First-principles data

CsRhUSe₃ [Cmcm] was studied in r²SCAN+rVV10, where its sizes of spin moments (with spin-orbit coupling, Rh) equals 0.24 μB and its sizes of spin moments (with spin-orbit coupling, U) equals 1.40 μB.

Within r2SCAN, Cs₃SrZn₂F₉ [P3̄m1] is found to have an electron density of states mass of 0.50 m_e, an effective density of conduction states at 300 K of 9e+18 per cm³, a distance to the next conduction band of 2.37 eV, a hole mass of 2.8 m_e, a hole density of states mass of 13 m_e and an effective density of valence states at 300 K of 1.1e+21 per cm³.

Within r²SCAN+rVV10, melt-quenched amorphous Se₆₁Ge₂₆S₁₃ (remark: a learned potential made the glass) is found to have a density of 3.89 g/cm³.

Li4CoMn3(PO4)4 [Pm] was studied in r²SCAN+U, where its formation energy equals -2.5 eV per atom.

Pt₂IrO₆ [C2/m] (temperature: 300 K) was studied in r²SCAN+rVV10, where its lattice thermal conductivity (a) equals 99 W/(m K), its lattice thermal conductivity (b) equals 140 W/(m K) and its lattice thermal conductivity (c) equals 78 W/(m K).

The (1 0 1) surface plane of chalcopyrite CdGeP₂ (terminated by half a layer of P, with Cd beneath) was studied in r2SCAN, where its surface energy equals 0.8 J/m².

Within r2SCAN, YPd₄Ga₈ [I4/mmm] is found to have an electrons per atom (filled shells, Y 4d) of 2.1, a band centre from the Fermi level (filled shells, Y 4d) of -2.60 eV, an electrons per atom (filled shells, Pd 4d) of 9.3, a band centre from the Fermi level (filled shells, Pd 4d) of -3.91 eV, an electrons per atom (filled shells, Ga 4s) of 1.0 and a band centre from the Fermi level (filled shells, Ga 4s) of -6.94 eV.

Within r2SCAN, the (112̄6) surface plane of GaNbF₆ [R3̄] is found to have a surface energy of 0.0 J/m².

Within r²SCAN+rVV10 with HSE06 band edges, a substitutional Sb impurity at the Sn site in La₃CuSnSe₇ [P6₃] is found to have an emission width at 300 K (electron capture at charge +1) of 0.32 eV.

ZrSn₂S₆ [R3̄] was studied in MACE-MPA-0+D3(BJ) (machine-learned potential), where its lowest optical phonon at the zone centre (negative if imaginary) equals 49.58 cm⁻¹.

Ba₂Cd₂As₂O [I4/mmm] was studied in MACE-MPA-0 (machine-learned potential), where its lowest optical phonon at the zone centre (negative if imaginary) equals 17.77 cm⁻¹.

MgTi₂O₅(110) [Cmcm]/ZnGeN₂(010) [Pna2₁] was studied in r²SCAN+rVV10, where its work of separation equals 1.79 J/m², its shortest distance across equals 1.84 Å and its interface dipole equals -0.79 eV.

Within r2SCAN, ScIrGa2 [Cmcm] (+1.5% uniaxial strain along [010]) (remark: without LO-TO splitting) is found to have a highest zone-center phonon frequency of 236 cm⁻¹.

Within r2SCAN, Hf₄InGe₇ [I4̄m2] is found to have a mean interband ε2 from 800 to 2500 nm of 40.

BaYScO4 [Pnma] was studied in r2SCAN, where its formation energy equals -3.6 eV per atom.

Within r2SCAN, GaAm2SbO7 [Imma] is found to have an electron mass (along b) of 3.0 m_e, an electron mass (along a) of 3.8 m_e and an electron mass (along c) of 5.3 m_e.

Interstitial H in Lu3Al5O12 [Ia-3d] (in the growth that favours it most) was studied in r²SCAN with HSE06 band edges, where its formation energy with Fermi level in mid gap equals 1.42 eV.

Within r2SCAN, CdBeGe2N4 [I-4] is found to have a density of 6.03 g/cm³, an energy above competing phases of 133 meV/atom and a cohesive energy of 4.27 eV/atom.

Within optB86b-vdW, cubic perovskite KMgF₃ is found to have an isotropic shear modulus of 48.0 GPa, an isotropic Young's modulus of 118 GPa, an isotropic Poisson's ratio of 0.227, an elastic constant C11 of 137 GPa, an elastic constant C12 of 39.2 GPa and an elastic constant C13 of 39.2 GPa. In the lab, it shows a shear modulus of 48.86 GPa (cubic perovskite, 298 K, Hill average of single-crystal elastic constants, ultrasonic pulse), a Poisson's ratio of 0.234 (cubic perovskite, 298 K, Hill average of single-crystal elastic constants, ultrasonic pulse), a C11 of 138 GPa and a C12 of 44.1 GPa (298 K, ultrasonic pulse superposition).

Within rev-vdW-DF2, LuCuSb₂ [P4/nmm] is found to have a formation energy of -0.5 eV per atom.

Within r2SCAN, Ca6PN2 [C2/m] is found to have a nearest neighbours (Ca–N) of 2.35 Å and a nearest neighbours (Ca–P) of 2.85 Å.

Within r2SCAN, the (100) surface of CaCuO2 [P4/mmm] (ending in CuO over CaO) is found to have a work function of 5.6 eV.

Within HSE06+D3, InAl4Bi2Sb3 [R3m] is found to have a formation energy of -0.1 eV per atom.

Within DD-RSH-CAM, a substitutional Al impurity at the Zn site in nowackiite (Cu₆Zn₃As₄S₁₂) (remark: further charges may be stable) is found to have a transition level above valence band (+1/-1) of 1.19 eV and a transition level below conduction band (+1/-1) of 0.76 eV.

Within r2SCAN, NaAlO₂ [P4₁2₁2] is found to have a bulk over shear modulus of 2.00, a longitudinal sound speed of 7.23 km/s, a transverse sound speed of 3.96 km/s, a mean sound speed of 4.41 km/s, a Debye temperature of 568 K and a minimum lattice thermal conductivity of 1.6 W/(m K).

Within r²SCAN+rVV10, the 1L Sb₂Te₃/RuO₂(110) interface (remark: the sheet didn't stay whole) is found to have a unrelaxed work of separation of 0.586 J/m², a spacing of 2.02 Å, a work function of the contact of 5.49 eV and a change of vacuum level on adding the sheet of -0.713 eV.

Sc₂GeAt₂ [R3̄m] ((0001) in-plane biaxial strain of -3%, no out-of-plane cell relaxation) was studied in r²SCAN+D3(BJ), where its density of states within about 0.2 eV of the Fermi level equals 0.150 states/eV per atom, its energy relative to the unstrained cell equals 20.10 meV/atom and its mean in-plane stress, positive in tension equals -3.637 GPa.

Within r²SCAN+rVV10 shifted to the HSE06 gap, Rb₄Dy₃ScSe₈ [R3̄m] is found to have a refractive index at 589 nm (across c) of 2.52 and a refractive index at 589 nm (along c) of 2.35.

Within HSE06+SOC, ordered In₀.₇₅Al₀.₂₅N [Cm] is found to have a undoped Seebeck coefficient (900 K) of -647 μV/K.

Na₃Sc₃IrO₈ [R3̄m] was studied in r2SCAN, where its magnetisation equals 0.064 T.

Within HSE06, MnSnF6 [R-3] is found to have a theoretical least direct gap of 4.07 eV and a theoretical band gap with spin-orbit coupling of 4.07 eV.

Within r2SCAN, the (112̄0) surface plane of Na₃Ca₃InP₄ [P6₃mc] (terminated by Na (out of NaCa), with P, Ca (out of NaCa) and NaCaInP₂ beneath) is found to have a tensile surface stress averaged over directions of -0.1 N/m.